- AuGaTe in R3m: r2SCAN with spin-orbit coupling band gap with spin-orbit coupling in r2SCAN 1.11 eV
- TlAsS2 in Cc: r2SCAN with spin-orbit coupling band gap with spin-orbit coupling in r2SCAN 1.45 eV; vs measured: TlAsS2 (lorandite, P21/c): band gap = 2.25 eV (single crystal, polarized optical spectroscopy)
- Na2PtI6 in Fm-3m: r2SCAN with spin-orbit coupling band gap with spin-orbit coupling in r2SCAN 0.38 eV
- CaPb2GeS4 in R-3m: r2SCAN with spin-orbit coupling band gap with spin-orbit coupling in r2SCAN 0.78 eV
- Hg2SiTe4 in I-4: r2SCAN with spin-orbit coupling band gap with spin-orbit coupling in r2SCAN 0.69 eV
- K2AuBi in Cmcm: r2SCAN with spin-orbit coupling band gap with spin-orbit coupling in r2SCAN 1.10 eV
- NbSe2ICl in P-1: r2SCAN with spin-orbit coupling band gap with spin-orbit coupling in r2SCAN 1.14 eV
- AuSnP in Cc: r2SCAN with spin-orbit coupling band gap with spin-orbit coupling in r2SCAN 0.60 eV
- Na6YBi3 in Immm: r2SCAN with spin-orbit coupling band gap with spin-orbit coupling in r2SCAN 0.00 eV